Simulation summary

r2SCAN gives Ca3N8WZr3 (R-3m, #166) a bulk modulus of 167 GPa.
r2SCAN predicts that BCoFe (Pmma, #51) has a bulk modulus of 251 GPa.
r2SCAN predicts that K6O6Pa (R-3, #148) has a bulk modulus of 26 GPa.
r2SCAN predicts that AgGaMgTe3 (Cm, #8) has a bulk modulus of 42 GPa.
r2SCAN gives β-NiZn (Pm-3m, #221) a bulk modulus of 171 GPa.
PBEsol+D3 gives Cs2MgPbSe4 (I-42m) a bulk modulus of 22 GPa.
r²SCAN+D3 gives CsCl-type TmZn a bulk modulus of 76 GPa. Experiment gives TmZn (Pm-3m) a bulk modulus of 70.7 GPa (300 K).
r2SCAN gives IrNb2Zr (F-43m, #216) a bulk modulus of 198 GPa.
PET-OMat-S (machine-learned potential) gives CoLaPt (Imma, #74) a bulk modulus of 96 GPa.
r2SCAN predicts that GaY4Zn3 (R-3m, #166) has a bulk modulus of 67 GPa.
r2SCAN gives AlMg5Ni6 (Immm, #71) a bulk modulus of 105 GPa.
r2SCAN gives Pd3PtS4 (P42/m) a bulk modulus of 133 GPa.
r2SCAN predicts that F6MgPd (R-3, #148) has a bulk modulus of 39 GPa.
r²SCAN+rVV10 gives YTe3 (Cmcm) a bulk modulus of 46 GPa.
r²SCAN+rVV10 predicts that K3OCl (Pnma) has a bulk modulus of 25 GPa.
r2SCAN gives Fe2Ga3Mn4 (I4/mmm, #139) a bulk modulus of 108 GPa.
PBEsol predicts that GeHfO8Si2 (Immm, #71) has a bulk modulus of 251 GPa.
r2SCAN gives Al8CaFe4 (I4/mmm, #139) a bulk modulus of 102 GPa.
OFR2 predicts that chalcopyrite-type zinc germanium phosphide has a bulk modulus of 82 GPa. Experimentally, it has a bulk modulus of 79 GPa (energy-dispersive x-ray diffraction in a diamond anvil cell).
r²SCAN+U predicts that Li2NiSiO4 (lithium nickel silicate) (Pmn21, #31) has a bulk modulus of 100 GPa.
r2SCAN gives Rh2SnU (Pnma, #62) a bulk modulus of 145 GPa.
r2SCAN predicts that AgInZn6 (Pmm2, #25) has a bulk modulus of 65 GPa.
r2SCAN gives ScRuSi (P-62m) a bulk modulus of 170 GPa.
r²SCAN+rVV10 predicts that AlBe2SbTe2 (Imm2, #44) has a bulk modulus of 58 GPa.
r²SCAN+U predicts that CrMoO4 (I41md) has a bulk modulus of 227 GPa.
LDA gives N8Sc3Zr5 (R-3m, #166) a bulk modulus of 261 GPa.
r2SCAN predicts that TaRu3 (P-6m2) has a bulk modulus of 284 GPa.
r2SCAN gives Ge7Ni12Y2 (P-6, #174) a bulk modulus of 160 GPa.
PET-MAD-S 1.6 (machine-learned potential) gives In3Ir2RhTiZr2 (Amm2, #38) a bulk modulus of 141 GPa.
r²SCAN+rVV10 predicts that YRhBi2 (I4/mmm) has a bulk modulus of 76 GPa.
MACE-MPA-0 (machine-learned potential) predicts that PdTa8 (I4/mmm, #139) has a bulk modulus of 215 GPa.
r2SCAN predicts that AuMgYZn (F-43m, #216) has a bulk modulus of 80 GPa.